Calculated properties

formula  symmetry  case  method  result  experiment
Na2Te  Fm-3m  -0.8% uniaxial strain along [110]  PBEsol  average volume per atom 31.5 Å^3/atom  unstrained Na2Te (Fm-3m): volume 32.42 Å³/atom (diffraction)
YRh2Ge2  I4/mmm  (100)-oriented surface, film thickness 8.2 Å  r²SCAN+rVV10  calculated bandgap energy 0.00 eV  -
FrCu2VS4  Ama2  -  r²SCAN+rVV10  calculated density 4.59 g/cm^3  -
Hf  P6/mmm  -  r²SCAN  product of resistivity and electron mean free path in the ab plane 16.57 10⁻¹⁶ Ω m²; polycrystalline Poisson's ratio ν (Hill average) 0.242; polycrystalline P-wave velocity 3.902 km/s; S-wave velocity of the polycrystalline material 2.275 km/s; Debye temperature from elastic constants 267.9 K  Hf (P63/mmc): Poisson's ratio 0.26 (293 K), longitudinal speed of sound 3840 m/s (polycrystal), Debye temperature 252 K (compiled low-temperature limit); Hf (hcp, P63/mmc): transverse speed of sound 2000 m/s, or 2 km/s
scheelite LiLuF4  -  -  HSE06  calculated minimum direct energy gap 10.07 eV  band gap 10.4 eV (scheelite, single crystal)
RbO3Cl  R3m  -  r²SCAN  a-axis lattice constant 6.066 Å; cell length c 8.059 Å; calculated density 3.277 g/cm^3; avg. NN distance rNN 1.805 Å  a = 6.092, c = 8.173 Å (KBrO3 type), density 3.19 g/cm³ (298 K)
LiCuThI6  R3  -  r²SCAN+rVV10  calculated density 5.30 g/cm^3; formation energy with respect to competing phases 41 meV/atom; atomization energy per atom 3.41 eV atom⁻¹  -
SnS  P21/m  -  r²SCAN, averaged at 300 K  direction-averaged hole mass 0.20 m0  SnS (orthorhombic, Pnma): hole mass 0.95 m_e (density-of-states)
SrAcNI2  C2/m  -  r²SCAN+rVV10  magnetic moment 0.00 μ_B/atom  -
LiPN2  I-42d  uniaxial [100] strain of -1%  MACE-MPA-0 (machine-learned potential)  E_strain 0.520 meV/atom; uniaxial stress (tension positive) -1.731 GPa  -
ThNBr  P4/nmm  -  r²SCAN+rVV10  me* 0.69 m0  -
rutile-type RuO2  -  -  PBEsol  mean density of states in a window of roughly ±0.2 eV centred on EF 0.564 states/eV per atom; Drude plasma energy ħω_p averaged over directions 3.635 eV; unscreened plasma energy in the basal plane 3.607 eV; Drude plasma energy ħω_p along the c axis 3.689 eV; directionally averaged resistivity–mean free path product 11.69 10⁻¹⁶ Ω m²; product of resistivity and electron mean free path in the ab plane 12.18 10⁻¹⁶ Ω m²  plasma energy 5.22 eV (Drude term of Drude-Lorentz fit, bulk), plasma energy 3.16 eV (in the basal plane, for light polarised along a, at 10 K and at room temperature, from optical reflectivity, on a single crystal)
YAuGa  P6_3/mmc  -  PBEsol  Debye temperature from elastic constants 282.7 K  -
BeIBr  P3m1  -  rev-vdW-DF2  calculated minimum direct energy gap 0.58 eV  -
BaNiBeP2  I-4m2  wavelength: 800, thickness: 10  PBEsol  minimum ħω_p over polarizations 3.27 eV; ratio of the second-largest to the largest principal plasma energy 1; reflectivity R(λ = 800 nm) 57 %; plasmonic FOM (−Re ε/Im ε) at 800 nm 0.67; L* 61; red–green coordinate a* -2  -
Li4GdCd4  I4/mmm  -  r²SCAN  shear modulus 16 GPa; tensile modulus 41 GPa  -
villiaumite (NaF)  -  (001) plane strained biaxially by -0.5%  GW (G0W0@PBE)  calculated bandgap energy 10.62 eV  unstrained NaF (Fm-3m): band gap 11.5 eV (approximate)
La3Au3Bi4  I-43d  -  r²SCAN  calculated density 10.90 g/cm^3; formation energy with respect to competing phases -78 meV/atom; atomization energy per atom 4.06 eV atom⁻¹  -
ZrSnS4  P2/m  -  HSE06+D3  magnetic moment 0.00 μ_B/atom  -
KMo2Cl7  C2  -  HSE06  calculated bandgap energy 3.22 eV  -
Mg2CoH5  I4mm  -  r²SCAN  calculated density 2.92 g/cm^3; formation energy with respect to competing phases 12 meV/atom; atomization energy per atom 2.77 eV atom⁻¹  Mg2CoH5 (P4/nmm): density 2.882 g/cm³
high-pressure rhombohedral KO3Cl  -  -  PBEsol  average volume per atom 16.2 Å^3/atom  KO3Cl (P21/m): volume 17.05 Å³/atom (diffraction)
CoCuGa2  Fm-3m  -  PET-OMat-S (machine-learned potential)  lowest zone-center optical phonon frequency (negative if imaginary) 121.4 cm-1  -
NaMn2AsTe  P3m1  -  r²SCAN+rVV10  calculated density 4.65 g/cm^3; atomization energy per atom 3.36 eV atom⁻¹  -